DFT results

hafnium zirconium tin telluride (HfZr2SnTe8) in No. 10
functional: r2SCAN+rVV10
atomic volume: 31.7 A^3/atom

Ba2In2P2O in No. 139
functional: MACE-MPA-0 (machine-learned potential)
atomic volume: 26.0 A^3/atom

MnIrZnGa in F-43m
functional: DFT (r2SCAN)
atomic volume: 13.8 A^3/atom

ordered Zr0.5Ti0.5Se2 in No. 12
functional: HSE06+D3(BJ)
atomic volume: 22.1 A^3/atom
experiment: Zr0.5Ti0.5Se2 (P2/m): volume = 23.13 Å³/atom (diffraction)

titanium tungsten carbide (TiWC2) in No. 194
functional: DFT-PBEsol
atomic volume: 9.9 A^3/atom

LiTlGeF6 in No. 149
functional: DFT (LDA)
atomic volume: 14.4 A^3/atom

Ta5Mo intermetallic in No. 123
functional: EAM (force field)
atomic volume: 17.6 A^3/atom

calcium rhodium phosphide (CaRh2P2) in No. 139
functional: revTPSS
atomic volume: 15.3 A^3/atom